{"compound": "VP2O4Cl7", "space_group": "P-1, triclinic", "method": "r²SCAN+rVV10 shifted to the HSE06 gap", "n∞": 1.81, "electronic contribution to the dielectric constant": 3.28, "refractive index at 589 nm": 1.87, "long-wavelength Δn": 0.092, "birefringence Δn at 589 nm": 0.143, "Abbe number": 14}
{"compound": "platinum tin antimonide (PtSn6Sb)", "space_group": "C2/m, monoclinic", "method": "r²SCAN", "total DOS at the Fermi energy calculated with SOC [per eV per atom]": 0.40}
{"compound": "SrZr0.125Sn0.875O3", "space_group": "I4/mcm", "system": "random alloy", "method": "HSE06", "remark": "The cell didn't keep the structure that is given, since the atoms of one kind of site moved 0.38 Å together and its atoms lie 0.29 Å (rms) from their sites, so its values are those of a distorted form", "calculated band gap in the presence of spin-orbit coupling [eV]": 3.91, "calculated minimum direct band gap [eV]": 4.09}
{"compound": "Cs2UI4F2", "space_group": "C2/m, monoclinic", "method": "r²SCAN+U", "energy above hull (E_hull) [meV per atom]": 46, "crystal density [g/cm3]": 4.51}
{"compound": "potassium scandium phosphide (K3ScP2)", "space_group": "Ibam, orthorhombic", "system": "at 600 K", "method": "r²SCAN+rVV10", "lattice contribution to the thermal conductivity [W/(m·K)]": 0.78, "monoisotopic lattice thermal conductivity [W/(m·K)]": 0.78, "κph with boundary scattering for 100 nm grains [W/(m·K)]": 0.71, "lattice thermal diffusivity αL [mm²/s]": 0.60, "CV [MJ/(m³ K)]": 1.31, "heat-capacity-weighted anharmonic phonon linewidth as a percentage of frequency": 7.8}
{"compound": "Fm-3m CdF2(110) on F-43m ZnS(110)", "method": "r²SCAN+rVV10 with HSE06 band edges", "valence band discontinuity ΔEv (positive if higher in CdF2) [eV]": -3.19, "conduction band discontinuity ΔEc (positive if higher in CdF2) [eV]": -1.37}
{"compound": "LaNiOs", "space_group": "Imma", "system": "189Os Mössbauer spectrum", "method": "r²SCAN", "osmium isomer shift δIS (rel. to Ir-189 source) [mm/s]": -1.61}
{"compound": "CsOH·3H2O", "space_group": "P2_1/c, monoclinic", "system": "Li_i defect", "method": "r²SCAN+rVV10 with HSE06 band edges", "remark": "further charges may be stable", "ε(0/+) − Ev [eV]": 6.27, "donor ionization energy (0/+) [eV]": 0.24}
{"compound": "sodium copper oxide (Na2CuO2)", "space_group": "Immm, orthorhombic", "system": "start: HSE06", "method": "spin-polarised G0W0 from HSE06 (with r²SCAN+U's spin-orbit coupling added)", "SOC-corrected G₀W₀ bandgap (HSE06 starting point) [eV]": 3.45, "conduction band edge spin splitting (HSE06+G0W0 with SOC) [eV]": 0.00, "separation between the CBM and the lowest empty d state in spin-orbit-corrected one-shot GW starting from HSE06 [eV]": 1.09}
{"compound": "intermetallic TiPtCuGa", "space_group": "F-43m, cubic", "method": "r²SCAN", "mean Bader charge on titanium atoms [e]": 1.50, "mean Bader charge on platinum atoms [e]": -1.63, "mean Bader charge on copper atoms [e]": -0.19, "mean Bader charge on gallium atoms [e]": 0.33}
{"compound": "chromium titanium oxide (Cr7TiO12)", "space_group": "P1, triclinic", "method": "r²SCAN", "magnetic moment [μB per atom]": 0.10}
{"compound": "BaHfxTi1−xO3 (x = 0.25)/PbSnO3 heterostructure, (001) orientation, at the in-plane lattice constant of SrHfO3", "method": "a dielectric-dependent hybrid + SOC", "valence band discontinuity ΔEv (positive if higher in BaHf0.25Ti0.75O3) [eV]": -0.369, "calculated bandgap of BaHf0.25Ti0.75O3 [eV]": 3.35, "calculated bandgap of PbSnO3 [eV]": 3.03}
{"compound": "CuPN2", "space_group": "I-42d, tetragonal", "system": "Sc_Cu defect, 1 in 8", "method": "LDA", "remark": "doubtful", "total spin magnetic moment of the cell [Bohr magnetons]": 0.126, "highest spin magnetic moment among all atomic sites [Bohr magnetons]": 0.051}
{"compound": "KMnP", "space_group": "P63/mmc", "method": "HSE06", "calculated band gap Eg [eV]": 1.45}
{"compound": "SbSe2", "space_group": "C2/m, monoclinic", "system": "orbitals: Sb Se", "method": "r²SCAN+D3", "exfoliation energy [meV/Å^2]": 22.7, "Sb s-orbital character of the VBM in the freestanding monolayer [%]": 8, "Sb p-orbital character of the VBM in the freestanding monolayer [%]": 4, "Se s-orbital character of the VBM in the freestanding monolayer [%]": 0.00, "Se p-orbital character of the VBM in the freestanding monolayer [%]": 87, "Sb s-projected share of the lowest unoccupied states of the isolated monolayer [%]": 3}
{"compound": "intermetallic Ba2Pd17", "space_group": "R-3m, rhombohedral", "method": "r²SCAN", "average Bader volume of Ba [Å^3]": 23.0, "average Bader volume of Pd [Å^3]": 17.0}
{"compound": "intermetallic Hf4Cr", "space_group": "I4/m, tetragonal", "method": "MACE-MPA-0 (machine-learned potential)", "minimum optical phonon frequency ω_min at the Γ point (imaginary modes negative) [cm^-1]": 38.56}
{"compound": "yttrium platinum silicide (Y3Pt4Si4)", "space_group": "Immm, orthorhombic", "method": "r²SCAN", "calculated band gap in the presence of spin-orbit coupling [eV]": 0.00}
{"compound": "intermetallic CaGa2Al4", "space_group": "Cmmm, orthorhombic", "method": "r²SCAN", "electric field gradient Vzz at Ca [×10²¹ V/m²]": 0.92, "asymmetry parameter of the electric field gradient at Ca": 0.49, "unsigned quadrupole coupling constant (QCC) of Ca [MHz]": 0.904, "maximum calcium nuclear quadrupole resonance (NQR) frequency [MHz]": 0.189, "electric field gradient Vzz at Ga [×10²¹ V/m²]": 1.42, "asymmetry parameter of the electric field gradient at Ga": 0.28}
{"compound": "La5ZnIn4", "space_group": "P4/mmm", "method": "r²SCAN", "average Bader volume of La [Å^3]": 26.2, "average Bader volume of Zn [Å^3]": 27.0, "average Bader volume of In [Å^3]": 35.7}
{"compound": "Pt2Mo-type VNi2", "space_group": "Immm", "system": "+3% uniaxial strain along [001]", "measured": "unstrained VNi2 (Immm): volume = 11.57 Å³/atom (diffraction)", "method": "LDA", "atomic volume [Å³ per atom]": 10.8}
{"compound": "palladium platinum boride (PdPtB)", "space_group": "Pmn2_1, orthorhombic", "method": "r²SCAN", "total DOS at the Fermi energy calculated with SOC [per eV per atom]": 0.23}
{"compound": "ordered Mg0.5Hg0.5Te", "space_group": "P-4m2, tetragonal", "method": "HSE06", "calculated band gap Eg [eV]": 1.41}
{"compound": "LiGeNbO5", "space_group": "Pnma, orthorhombic", "method": "r²SCAN+rVV10", "formation enthalpy [eV atom⁻¹]": -2.46}